Calculated properties

AgBiSn3Te5 [R3m] by HSE06 => theoretical least direct gap 0.42 eV
As1 Mn2 Na1 Se1 [No. 107] by r²SCAN => density 4.19 g/cm³, cohesive energy 3.36 eV/atom
K2 S1 [No. 225], at 8 GPa by GGA-PBEsol => volume 25.8 Å³/atom; vs lab value: K2 S1 (Fm-3m) at ambient pressure: volume 33.65 Å³/atom (diffraction)
antifluorite Na2Se, -1.5% uniaxial strain along [001] by rSCAN => volume 25.9 Å³/atom; vs lab value: unstrained Na2Se (Fm-3m): volume 26.31 Å³/atom (diffraction)
Au1 K1 Na2 O2 [No. 58] by r²SCAN+rVV10 => bulk modulus 38 GPa
antiperovskite Lu3AlC [Pm-3m] by r²SCAN => shear modulus 81.9 GPa, Young's modulus 191 GPa
C2 Gd2 Mo2 N1 [No. 12] by r²SCAN => density 8.76 g/cm³, energy above competing phases 59 meV/atom, cohesive energy 6.28 eV/atom, states at Fermi level 0.35 per eV per atom
NiHfN2 [P4/mmm] by r²SCAN => formation energy -0.99 eV/atom
Ga1 In2 P1 Sb2 [No. 119] by GGA-PBEsol => elastic constant C44 34.47 GPa, Poisson's ratio (Hill average) 0.281, Vickers hardness (empirical estimate) 4.044 GPa, longitudinal speed of sound in a polycrystal 4.031 km/s, transverse speed of sound in a polycrystal 2.225 km/s, elastic Debye temperature 239.3 K
Ti2CAl MAX phase [P63/mmc] by PET-MAD-S 1.6 (machine-learned potential) => volume 13.9 Å³/atom
Cl3 Ga1 Mg1 [No. 160] by r²SCAN => density 2.69 g/cm³, energy above competing phases 114 meV/atom, cohesive energy 3.24 eV/atom
Ge2 Nb1 Sb2 Zr1 [No. 99] by GGA-PBEsol => resistivity at 300 K of a square wire 8 nm wide 46.3 μΩ cm
In1 Na1 [No. 227] by MACE-MPA-0 (machine-learned potential) => volume 25.9 Å³/atom; vs lab value: volume 24.63 Å³/atom (diffraction)
K2 Pt1 S2 [No. 71] by G0W0 from r²SCAN (with r²SCAN's spin-orbit coupling added) => theoretical excess of the least direct gap over the band gap by G0W0 with spin-orbit coupling 0.56 eV
La1 Mo1 N3 [No. 36] by r²SCAN+D4 => density 6.82 g/cm³
CoF2 [P-3m1] by r²SCAN+rVV10 (remark: the magnetic order is undecided) => net magnetic moment 0.00 μB/atom
Cd2SiO4 [Fddd] by DD-RSH-CAM with spin-orbit coupling => theoretical excess of the least direct gap over the band gap by DD-RSH-CAM 0.10 eV
As2 Cd1 O6 [No. 162] by GGA-PBEsol (remark: doubtful) => lattice thermal conductivity along the c axis at 300 K 5.609 W/(m K), mean lattice thermal conductivity at 300 K with a single isotope of each element 10.65 W/(m K)
Ga1 Se2 Tl1 [No. 187], neutral Tl on the Ga site (Tl_Ga), 32-atom cell, from the pure elements by PET-OMAD-S+D3(BJ) (machine-learned potential) => formation energy 0.70 eV
O2 Sn1 [No. 154] by AM05 => volume 17.8 Å³/atom; vs lab value: O2 Sn1 (P42/mnm): volume 11.91 Å³/atom (diffraction)
Ir1 K1 Li6 O6 [No. 166] by r²SCAN => density 4.48 g/cm³, energy above competing phases -10 meV/atom, cohesive energy 4.22 eV/atom
PbTeO3 [P41] by HSE06 with spin-orbit coupling => Rashba coefficient of the conduction edge in HSE06 0.66 eV Å, share of the conduction edge's spins on one axis in HSE06 42 %, overall share of the conduction edge's spins on one axis in HSE06 41 %, valley splitting of the valence edge in HSE06 0.000 meV, excess of the least direct gap over the band gap with spin-orbit coupling in HSE06 0.33 eV
As12 Rh3 Ru1 [No. 148] by a learned potential, quasi-harmonic to first order, on a structure that the potential relaxed and DFT didn't => mean linear thermal expansion at 300 K by a learned potential 6.4 10⁻⁶/K, mean linear thermal expansion from 300 to 1000 K by a learned potential 6.9 10⁻⁶/K, mean Grüneisen parameter at 300 K by a learned potential 1.30, thermal pressure coefficient at 300 K by a learned potential 2.62 MPa/K, thermal expansion along a at 300 K by a learned potential 6.5 10⁻⁶/K, thermal expansion along b at 300 K by a learned potential 6.5 10⁻⁶/K
Co9 H1 [No. 139] by r²SCAN => lead of parallel spins over the best other order 282 meV per magnetic atom